Simulation summary

Formula, Space group, System, Theory, Remark, Result, experiment
Ca3Cu4Si4, Immm, -, r²SCAN, -, clean-limit coherence length (r2SCAN) 4961 nm; r2SCAN London penetration depth λL in the clean limit 51 nm; λ⟨ω²⟩ (r2SCAN) 206 meV²; Allen–Dynes logarithmic average frequency 18.5 meV, -
C20H16Cl2O4S2, P-1, -, r2SCAN+rVV10, -, C 2p electron count per atom (filled states) 2.9; centroid of the occupied C 2p PDOS (E_VBM = 0) -4.45 eV; H 1s electron count per atom (filled states) 0.7; centroid of the occupied H 1s PDOS (E_VBM = 0) -5.23 eV; O 2p electron count per atom (filled states) 4.8; centroid of the occupied O 2p PDOS (E_VBM = 0) -2.97 eV, -
(20-1) AsTeSe surface, C2/m, "top layer Se, then Te", r2SCAN+rVV10, -, out-of-plane displacement of outer selenium atoms (positive away from the slab centre) 0.02 Å, -
Al17O21N3, P1, -, "derived from HSE06, and from the study of self-trapping (r2SCAN, with the carrier's self-interaction removed), with any spin-orbit correction", -, theoretical band gap (including any spin-orbit correction) minus the self-trapped hole level depth 3.28 eV, -
"Ge–As–Se–S glass (20 at.% Ge, 19 at.% As, 37 at.% Se and 24 at.% S)", -, -, r2SCAN+rVV10, a learned potential made the glass; this method failed its lab check; its conductivities tend to be low, Allen–Feldman κ at 600 K 0.162 W m-1 K-1, -
Re/CdZnTe2(001) Schottky contact, -, -, r2SCAN with HSE06 band edges, this method failed a lab check: a barrier's change between two contacts on one III–V crystal; this method failed a lab check: a barrier's change between two nitrides or other such compounds on Si or Ge, electron injection barrier 0.92 eV; hole injection barrier 0.56 eV, -
ScCrAl5, P4/mmm, -, r²SCAN, -, reflectance at a wavelength of 450 nm 52 %; reflectance at a wavelength of 550 nm 60 %; reflectance at a wavelength of 633 nm 67 %; reflectance at a wavelength of 650 nm 66 %, -
WMoS4, P-3m1, Fe on W's site, r2SCAN+rVV10 with HSE06 band edges, further charges may be stable, "0–0 transition energy for electron capture starting from charge state 0 0.78 eV; relaxation energy E_rel (electron capture, initial charge 0) 0.32 eV; mean phonon energy of the q → q − 1 electron-capture transition with q = 0 37 meV; HR factor S, lower limit (e⁻ capture, charge state 0) 8.6; classical activation energy for non-radiative electron capture by a centre of charge 0 0.16 eV; photoluminescence peak energy for radiative recombination of a conduction-band electron with the defect in charge state 0 0.46 eV", -
LiTiON, Pmmn, -, r²SCAN, -, hole mass along the b-axis 0.16 m_0; hole effective mass along a 0.82 m_0; hole mass parallel to the c-axis 17 m_0, -
K2Sn(OH)6, R-3, holes, HSE06 + spin-orbit coupling, "The holes are so heavy that they may hop rather than move in bands, which the calculation assumes", "Seebeck coefficient (1e+18 cm⁻³ doping, 600 K) 838 uV/K; Seebeck coefficient (1e+19 cm⁻³ doping, 600 K) 640 uV/K; Seebeck coefficient (1e+20 cm⁻³ doping, 600 K) 441 uV/K; Seebeck coefficient (1e+21 cm⁻³ doping, 600 K) 243 uV/K", -
bixbyite In2O3, Ia-3, W dopant on an In site adjacent to a C dopant on an O site, r²SCAN, the host may rearrange around C_O–W_In(+8); C_O–W_In(+8) may not be converged; C_O–W_In(+7) has rearranged away from the named sites; the host may rearrange around C_O–W_In(+7); C_O–W_In(+7) may not be converged; a level of C_O–W_In may be missing, E(+7/+8) - E_VBM -0.93 eV, -
Sc4O, Pm-3m, -, r²SCAN, -, CIE 1976 lightness 75; CIE a* -1; b* 8; CIELAB chroma C* 8, -
Pd9AlSn2, P4/mmm, -, r²SCAN, -, reflectance at a wavelength of 450 nm 63 %; reflectance at a wavelength of 550 nm 67 %; reflectance at a wavelength of 633 nm 65 %; reflectance at a wavelength of 650 nm 64 %, -
RbSmO2, R-3m, N on O's site, r2SCAN with HSE06 band edges, -, PL band width W(300 K) for electron capture by the 0 state 0.60 eV, -
HfNI/PtSe2 bilayer, -, -, r2SCAN+rVV10, -, binding energy per unit area 14.75 meV/Å²; interlayer separation 3.639 Å; interlayer dipole step -0.159 eV, -
Sr2Cu3O2Se2, I4/mmm, -, r²SCAN, -, largest spin magnetic moment in an atom-centered sphere 0.41 μ_B, "ordered moment 0.39 μB (for Cu, 1.7 K, powder neutron diffraction)"
MnSi(BO3)2, R-3, -, r2SCAN + spin-orbit coupling, -, magnetic anisotropy constant K 0.019 MJ/m³, -
"crystalline HfMo/amorphous ZrO2 gate stack, with 4.5 interfacial O atoms per nm²", -, -, r2SCAN with HSE06 band edges, a learned potential made the glass; doubtful, hole injection barrier 4.269 eV, -
AcAlO3, Pm-3m, carriers: holes, "HSE06 with spin-orbit coupling where it matters, averaged at 300 K, over all directions", -, average hole effective mass (HSE06) 1.45 m_0, -
HfV3C2As2, P3m1, -, r²SCAN, -, EFG Vzz (Hf) 7.00 ×10²¹ V/m²; electric field gradient asymmetry η at the hafnium nucleus 0.00; absolute value of the nuclear quadrupole coupling constant of hafnium 570 MHz; highest ν_NQR(Hf) 122 MHz, -
NaYZnCl6, P-31c, -, r²SCAN, -, r2SCAN gap without SOC 5.03 eV, -
Ba2YAuO6, Fm-3m, -, r²SCAN, -, elastic stiffness constant C11 289 GPa; elastic stiffness constant C12 68.3 GPa; elastic stiffness constant C44 64.8 GPa, -
Ba2CoIr, R3m, -, r2SCAN+rVV10, -, reflectance at a wavelength of 450 nm 39 %; reflectance at a wavelength of 550 nm 41 %; reflectance at a wavelength of 633 nm 45 %; reflectance at a wavelength of 650 nm 44 %, -
Ba3Cr2PuO9, P-3m1, -, r2SCAN+U, -, energy separation to the next valence band of the same spin 0.00 eV, -